Within DFT-r2SCAN, WSc₂C₂Br (P6̄m2, hexagonal) is found to have an atomic volume of 14.0 Å³/atom.
Within r²SCAN+rVV10 shifted to the HSE06 gap, tellurium (Te) (R3̄m, rhombohedral) is found to have a RI at 589 nm (polarization ⊥ c) of 4.47 and an index of refraction for c-polarized light (589 nm) of 6.72. Measurements on Te (P3121) find a refractive index of 4.856 (single crystal, at 5300 nm, in the basal plane, interpolated between measured wavelengths). Measurements on Te (P3221) find a refractive index of 6.2 (single crystal, at 8000 nm, along c).
Within DFT-r2SCAN, Zn₂NaRbF₆ (P4/mmm, tetragonal) is found to have a CBM effective mass of 0.46 m_0.
Within DFT-HSE06, AlMg₂LiS₄ (Pmn2₁, orthorhombic) is found to have a theoretical band gap of 4.95 eV.
a-Ge₀.₅₅Si₀.₄₅O₂ was studied in r²SCAN+rVV10 (remark: a learned potential made the glass; the cells have voids), where its clamped-ion relative permittivity equals 2.37 and its relative permittivity ε_r (static) equals 4.57.
Within DFT-r2SCAN, Cd substituting for Sn (CdSn) in Sn₂Pd₉Pt (P4/mmm, tetragonal) (1-in-4 replacement) is found to have an average DOS within approximately ±0.4 eV of the Fermi level of 0.905 states/eV per atom.
CdZn3W4O16 (P2) was studied in DFT-PBEsol (remark: doubtful: two programs disagree under PBEsol), where its CBM effective mass equals 1.51 m_0.
Within PBE0, the Ge-Mg pair (GeSi–MgSi) in low quartz (silica) (remark: the host may rearrange around Mg_Si(0)) is found to have a pairing energy ((Ge_{Si}-Mg_{Si})⁰ from Ge_{Si}⁰ + Mg_{Si}⁰, energy cost of separating the pair) of 0.23 eV.